Simulation summary

## IrPt2Al2 [P-3m1, no. 164]
LDA results
calculated band gap: 0.0 eV

## Ta2O4.667Se0.333 [C2/c, no. 15], substitutionally disordered alloy
HSE06 results
remark: The cell didn't keep the structure that is given, since its atoms moved up to 0.9 Å from their sites, so its values are those of a distorted form
calculated band gap: 2.0 eV

## BaMnFeAs2 [I-4m2]
PBEsol results
remark: doubtful
aggregate shear-wave velocity V_S: 2.369 km s⁻¹
Debye characteristic temperature from elastic data: 288.3 K

## fcc Ag (111)/hexagonal WN (0001) interface
r²SCAN+rVV10 results
work of separation (WoS): 3.70 J/m^2
shortest interatomic distance across the interface: 2.91 angstrom
ΔΦ (Ag relative to WN): -0.769 eV

## La2Pd3Si [Fmmm, no. 69]
r²SCAN results
width of the energy range where the principal components of Re ε differ in sign: 0.00 eV
average interband contribution to Im(ε) in the 800–2500 nm range: 39

## LaY2InN [P4/mmm, no. 123]
PBEsol results
density of electronic states g(E) within roughly 0.4 eV on either side of the Fermi level: 0.442 states/eV per atom
Hill-averaged shear modulus G_H: 57.63 GPa
VRH-averaged elastic modulus E: 141.2 GPa
largest normal-mode wavenumber at the simulation cell's Brillouin-zone center: 378.8 1/cm
Hill-averaged Poisson ratio: 0.225
polycrystalline longitudinal elastic wave velocity v_l: 5.041 km s⁻¹

## BaAl2O4 [P6322, no. 182], -0.75% axial strain in the [1-100] direction
PBEsol results
cell volume per atom: 15 Å^3/atom
experimental value: unstrained BaAl2O4 (P6322): volume 14.88 Å³/atom (diffraction)

## Ac2SbH3 [C2/m]
r²SCAN results
energy above the ground-state hull: 21 meV per atom
atomisation energy per atom: 3.70 eV/atom
calculated density: 7.55 g/cc
E_form (SOC): -0.934 eV/atom

## Sc3Ni8Al [R3m, no. 160]
r²SCAN results
real part of the dielectric function at 633 nm: -8.3
imaginary permittivity ε″ at 633 nm: 18

## Y6MgSn2S14 [P3]
r²SCAN results
pressure derivative of the band gap: 17.5 meV/GPa
calculated band gap volume deformation potential: -1.12 eV
calculated hydrostatic deformation potential of the lowest direct gap (dE/d ln V): -1.13 eV
hydrostatic bulk modulus: 63.8 GPa

## RbYTe2 [R-3m, no. 166], using the RbScTe2 cell parameters
DD-PBE0 results
calculated band gap: 1.7 eV

## Ti3Sn7O20 [Cmmm]
r²SCAN results
mean Bader basin volume V_Bader of Ti: 6.9 Å³
mean Bader basin volume V_Bader of Sn: 9.8 Å³
mean Bader basin volume V_Bader of O: 12.9 Å³

## Li2In2SiS6 [Cc]
r²SCAN results
remark: signs depend on the cell's orientation
ionic part of the EO coefficient r11: -0.59 pm/V
ionic part of the EO coefficient r53: 0.31 pm/V
ionic part of the EO coefficient r31: 0.37 pm/V
ionic part of the EO coefficient r33: -0.16 pm/V
ionic part of the EO coefficient r51: -0.34 pm/V
ionic part of the EO coefficient r42: -0.09 pm/V

## Lu2O2S [P-3m1, no. 164]
r²SCAN shifted to the HSE06 gap results
direct absorption onset at α = 1 μm⁻¹: 4.78 eV
calculated absorption threshold measured from the band-gap energy: 0.60 eV
direct absorption onset at α = 10 μm⁻¹: 5.70 eV
direct absorption coefficient at 589 nm: 0.00 per μm
theoretical maximum power conversion efficiency of a 0.5 μm thick solar cell from direct absorption: 0.0 %

## Fe3O4F2 [C2/m, no. 12]
HSE06 results
calculated band gap: 1.3 eV

## SrAgZnSi2 [I-4m2, no. 119]
PBEsol results
cell volume per atom: 19 Å^3/atom

## Ca2Pt4GaSn3 [P-4m2, no. 115]
r²SCAN results
unscreened Drude plasma energy: 4.67 eV
unscreened plasma energy (minimum over polarisation directions): 2.56 eV
lowest plasmon energy ħω_pl: 12.85 eV
−ε′/ε″ (633 nm): 0.80
solar absorptance of an opaque sample: 34 %
visible transmittance T_vis at a film thickness of 10 nm: 39 %

## Ba2SrIn3 [Cmmm, no. 65]
r²SCAN results
width of the energy range where the principal components of Re ε differ in sign: 0.00 eV
average interband contribution to Im(ε) in the 800–2500 nm range: 25

## Fe2Co2Pd3 [R3m, no. 160], +2.4% biaxial strain in (0001), no Poisson relaxation
r²SCAN results
magnetic moment per atom: 1.6 μB per atom

## Cu2CdGeSeS3 [Cm, no. 8], for T = 300 K
r²SCAN results
cubic anharmonicity of the forces at classical thermal amplitudes as a percentage of the harmonic term: 22
four-phonon scattering as a percentage of all scattering of heat-carrying phonons: 15
coherence contribution to lattice thermal conductivity in percent: 3

## Ba4SeS3 [Cmmm, no. 65], S on the Se site
r²SCAN+rVV10 with HSE06 band edges results
remark: Its formation energy is below zero at every Fermi level, so either the crystal takes up this defect in bulk, or a competing phase that would limit it isn't listed
E(1+/0) - E_VBM: 0.10 eV
donor ionization energy (1+/0): 2.89 eV

## zinc-blende ZnS, complex of S-site Cl and Zn-site Al
HSE06 results
remark: Al_Zn–Cl_S(+2) is lower with its parts further apart
total magnetic moment in charge state +2: 0 Bohr magnetons

## NbIr2Cu [P4/mmm, no. 123]
HSE06 results
C13: 229.8 GPa
C33: 409.6 GPa
C44: 146.9 GPa
Hill-averaged Poisson ratio: 0.305
polycrystalline longitudinal elastic wave velocity v_l: 5.322 km s⁻¹
aggregate shear-wave velocity V_S: 2.819 km s⁻¹

## Nb2VIr [Ama2, no. 40]
r²SCAN results
optical absorption per unit volume of a small spherical particle in water between 400 and 700 nm: 9.9 μm²/μm³
optical absorption per unit volume of a small spherical particle in water between 700 and 1350 nm: 2.9 μm²/μm³

## SiAs2O7 [P63/m, no. 176]
HSE06+BSE results
binding energy E_bind of the lowest momentum-direct exciton: 0.889 eV
energy of the lowest optically active exciton: 4.562 eV
n_BSE(589 nm): 1.808

## RbMnPdCl6 [Cm, no. 8]
r²SCAN+U+rVV10 shifted to the HSE06 gap results
refractive index extrapolated to infinite wavelength: 3.34
high-frequency dielectric constant: 11.1
Δn(λ → ∞): 2.930
birefringence value (Δn) at λ = 589 nm: 2.025
direct absorption onset at α = 1 μm⁻¹: 1.37 eV
calculated absorption threshold measured from the band-gap energy: 0.00 eV

## scheelite CaWO4 (001) on top of cubic Si (110), coincidence cell 4
r²SCAN+rVV10 with HSE06 band edges results
hole barrier from CaWO4 into Si: -4.48 eV
electron barrier from Si into CaWO4: -0.00981 eV

## Ag7Sn [Fm-3m]
GAM results
density of electronic states g(E) within roughly 0.2 eV on either side of the Fermi level: 0.267 states/eV per atom

## Zr3RuRh2Ga3 [P-62m]
r²SCAN results
mean Bader basin volume V_Bader of Zr: 13.7 Å³
mean Bader basin volume V_Bader of Ru: 19.8 Å³
mean Bader basin volume V_Bader of Rh: 21.4 Å³
mean Bader basin volume V_Bader of Ga: 15.8 Å³

## sillenite-type Bi12SiO20, Bi-site Sn, in the growth regime where the defect forms most readily
r²SCAN with HSE06 band edges results
E_f(q = 0, E_F = E_VBM): 1.89 eV
E_f(q = -1, E_F = E_VBM): 3.61 eV

## AgMgNiF6 [C2/c, no. 15]
r²SCAN+U results
energy above the ground-state hull: 45 meV per atom
calculated density: 4.57 g/cc

## BaIn2 [Imma, no. 74], electrons as charge carriers
HSE06 + spin-orbit coupling results
S (900 K, doping 1e+18 cm⁻³): 4 μV/K
S (900 K, doping 1e+19 cm⁻³): 3 μV/K
S (900 K, doping 1e+20 cm⁻³): 2 μV/K
S (900 K, doping 1e+21 cm⁻³): -17 μV/K